Simulation summary

PBEsol+DMFT gives rhombohedral NbTaCr2C4 in R-3m an electronic heat capacity coefficient γ of 47.720 mJ/(mol K²).
r2SCAN predicts that monoclinic VW2Al8 in C2/m has an energy above hull of 19 meV/atom, a cohesive energy of 4.71 eV/atom, a states at Fermi level of 0.36 per eV per atom, an unenhanced Sommerfeld coefficient of 9.2 mJ/(mol K²), a density of 6.49 g/cm³ and a formation energy with spin-orbit coupling of -0.218 eV/atom.
r²SCAN, harmonic gives tetragonal CuAg in P4/nmm a ratio of the lowest phonon gap's upper edge to its lower (1 if there is no gap) by r2SCAN of 1, a zero-point energy by r2SCAN of 25.2 meV per atom and a vibrational entropy at 298 K by r2SCAN of 77.0 J/(mol K).
r2SCAN predicts that tetragonal CeMg2Ag4 in I4/mmm has an energy above hull of 0.0 meV/atom, a cohesive energy of 2.93 eV/atom, a states at Fermi level of 0.57 per eV per atom, an unenhanced Sommerfeld coefficient of 9.38 mJ/(mol K²) and a density of 7.16 g/cm³.
PBEsol+DMFT gives the (001) surface of HfW2TiO8 in Immm (6.9 Å film) an electronic heat capacity coefficient γ of 10.18 mJ/(mol K²).
r2SCAN predicts that hexagonal Mg2Ni3Ga in P6_3/mmc has an energy above hull of 0.0 meV/atom, a cohesive energy of 3.69 eV/atom, a states at Fermi level of 0.45 per eV per atom, an unenhanced Sommerfeld coefficient of 6.42 mJ/(mol K²) and a density of 6.04 g/cm³.
r2SCAN predicts that La4RhGa3 in Pmm2 has an energy above hull of 30 meV/atom, a cohesive energy of 4.40 eV/atom, a states at Fermi level of 0.84 per eV per atom, an unenhanced Sommerfeld coefficient of 15.84 mJ/(mol K²) and a density of 6.75 g/cm³.
r2SCAN predicts that orthorhombic Mg7SiN6 in Ibam has a vibrational entropy (50 K) of 4 J/(mol K), a vibrational entropy (100 K) of 32 J/(mol K), a vibrational entropy (200 K) of 120 J/(mol K), a vibrational entropy (298 K) of 207 J/(mol K), a vibrational entropy (600 K) of 410 J/(mol K) and a vibrational entropy (1000 K) of 578 J/(mol K).
r2SCAN predicts that monoclinic Mg2Sb in C2/m has an energy above hull of 140 meV/atom, a cohesive energy of 2.28 eV/atom, a states at Fermi level of 0.31 per eV per atom, an unenhanced Sommerfeld coefficient of 2.19 mJ/(mol K²), a density of 3.95 g/cm³ and a formation energy with spin-orbit coupling of -0.290 eV/atom.
PBEsol+DMFT gives tetragonal Ti4NbCu3 in P4/mmm an electronic heat capacity coefficient γ of 55.776 mJ/(mol K²).
r2SCAN predicts that orthorhombic Fe5Sb2 in Ibam has an energy above hull of 86 meV/atom, a cohesive energy of 3.97 eV/atom, a states at Fermi level of 0.49 per eV per atom, an unenhanced Sommerfeld coefficient of 8.12 mJ/(mol K²), a density of 8.35 g/cm³ and a formation energy with spin-orbit coupling of 0.089 eV/atom.
r2SCAN gives CoRhS4 in P21/c an energy above hull of 6 meV/atom, a cohesive energy of 4.18 eV/atom, a states at Fermi level of 0.23 per eV per atom, an unenhanced Sommerfeld coefficient of 3.30 mJ/(mol K²) and a density of 5.34 g/cm³.
PBEsol+DMFT predicts that monoclinic CoIrPt2Cu2 in Cm ((2,2) superlattice) has an electronic heat capacity coefficient γ of 57.336 mJ/(mol K²).
PBEsol+DMFT predicts that trigonal Ti2CN in P-3m1 has an electronic heat capacity coefficient γ of 2.488 mJ/(mol K²).
r2SCAN gives monoclinic Th2Ni2Te in C2/m an energy above hull of 0.0 meV/atom, a cohesive energy of 5.50 eV/atom, a states at Fermi level of 0.33 per eV per atom, an unenhanced Sommerfeld coefficient of 3.85 mJ/(mol K²), a density of 9.63 g/cm³ and a formation energy with spin-orbit coupling of -0.809 eV/atom.
r2SCAN gives La2IrAuGa in P21/m an energy above hull of 73 meV/atom, a cohesive energy of 5.06 eV/atom, a states at Fermi level of 0.80 per eV per atom, an unenhanced Sommerfeld coefficient of 9.40 mJ/(mol K²), a density of 10.09 g/cm³ and a formation energy with spin-orbit coupling of -0.814 eV/atom.
r2SCAN predicts that tetragonal LaPt2Ge3 in I4/mmm has an energy above hull of 75 meV/atom, a cohesive energy of 5.28 eV/atom, a states at Fermi level of 0.56 per eV per atom, an unenhanced Sommerfeld coefficient of 7.92 mJ/(mol K²), a density of 10.46 g/cm³ and a formation energy with spin-orbit coupling of -0.782 eV/atom.
r2SCAN gives orthorhombic PtGa in Pnma an energy above hull of 0.0 meV/atom, a cohesive energy of 4.97 eV/atom, a states at Fermi level of 0.25 per eV per atom, an unenhanced Sommerfeld coefficient of 1.18 mJ/(mol K²), a density of 13.17 g/cm³ and a formation energy with spin-orbit coupling of -0.675 eV/atom. Measurements on PtGa (P213) find a formation enthalpy of -115 kJ/mol (by direct synthesis calorimetry).
r2SCAN predicts that orthorhombic Ca5ScZn6 in Cmmm has an energy above hull of 36 meV/atom, a cohesive energy of 2.18 eV/atom, a states at Fermi level of 0.59 per eV per atom, an unenhanced Sommerfeld coefficient of 16.8 mJ/(mol K²) and a density of 3.80 g/cm³.
PBEsol+DMFT gives CoNi4 in Immm (on the lattice of RuNi4) an electronic heat capacity coefficient γ of 141.90 mJ/(mol K²).
r2SCAN gives orthorhombic RbHo2Cu3S5 in Cmcm a vibrational entropy (50 K) of 56 J/(mol K), a vibrational entropy (100 K) of 148 J/(mol K), a vibrational entropy (200 K) of 294 J/(mol K), a vibrational entropy (298 K) of 393 J/(mol K), a vibrational entropy (600 K) of 579 J/(mol K) and a vibrational entropy (1000 K) of 717 J/(mol K).
PET-OMat, harmonic, on a structure that the potential relaxed and DFT didn't predicts that VPt2Al3 in C2/m has a ratio of the lowest phonon gap's upper edge to its lower (1 if there is no gap) by a learned potential of 1.1, a zero-point energy by a learned potential of 37.6 meV per atom and a vibrational entropy at 298 K by a learned potential of 183.0 J/(mol K).
PBEsol+DMFT gives orthorhombic MgCoAs in Pnma an electronic heat capacity coefficient γ of 7.665 mJ/(mol K²).
r2SCAN gives NdHg2 in P6/mmm (remark: 4f levels left out) an energy above hull of 0.0 meV/atom, a states at Fermi level of 0.67 per eV per atom, an unenhanced Sommerfeld coefficient of 4.74 mJ/(mol K²), a density of 11.92 g/cm³ and a formation energy with spin-orbit coupling of -0.569 eV/atom.
r²SCAN+rVV10 predicts that monoclinic Y6Ge2BiTe3 in C2/m has an energy above hull of 2 meV/atom, a cohesive energy of 5.11 eV/atom, a states at Fermi level of 0.20 per eV per atom, an unenhanced Sommerfeld coefficient of 5.8 mJ/(mol K²), a density of 6.20 g/cm³ and a formation energy with spin-orbit coupling of -1.421 eV/atom.
PBEsol+DMFT gives monoclinic Co7Ga3 in C2/m an electronic heat capacity coefficient γ of 171.1 mJ/(mol K²).
r2SCAN predicts that tetragonal AcFePH in P4/nmm has an energy above hull of 43 meV/atom, a cohesive energy of 4.33 eV/atom, a states at Fermi level of 0.10 per eV per atom, an unenhanced Sommerfeld coefficient of 0.96 mJ/(mol K²), a density of 7.50 g/cm³ and a formation energy with spin-orbit coupling of -0.856 eV/atom.
r2SCAN gives orthorhombic FeRu5Ga6 in Immm an energy above hull of 32 meV/atom, a cohesive energy of 4.75 eV/atom, a states at Fermi level of 0.29 per eV per atom, an unenhanced Sommerfeld coefficient of 8.0 mJ/(mol K²) and a density of 10.01 g/cm³.
PBEsol+DMFT gives tetragonal FeIr3 in I4/mmm an electronic heat capacity coefficient γ of 25.556 mJ/(mol K²).
r2SCAN gives Ba3Co(CN)3 in P63/m an isochoric heat capacity (50 K) of 63 J/(mol K), an isochoric heat capacity (100 K) of 113 J/(mol K), an isochoric heat capacity (200 K) of 161 J/(mol K), an isochoric heat capacity (298 K) of 187 J/(mol K), an isochoric heat capacity (600 K) of 220 J/(mol K) and an isochoric heat capacity (1000 K) of 236 J/(mol K).
r2SCAN predicts that monoclinic Ba2ZnO3 in C2/c has an isochoric heat capacity (50 K) of 38.4 J/(mol K), an isochoric heat capacity (100 K) of 79.2 J/(mol K), an isochoric heat capacity (200 K) of 117.6 J/(mol K), an isochoric heat capacity (298 K) of 132.6 J/(mol K), an isochoric heat capacity (600 K) of 144.6 J/(mol K) and an isochoric heat capacity (1000 K) of 147.6 J/(mol K).
r2SCAN predicts that YCu2Zn2 in I4/mmm has an energy above hull of 65 meV/atom, a cohesive energy of 3.23 eV/atom, a states at Fermi level of 0.50 per eV per atom, an unenhanced Sommerfeld coefficient of 5.90 mJ/(mol K²) and a density of 6.92 g/cm³.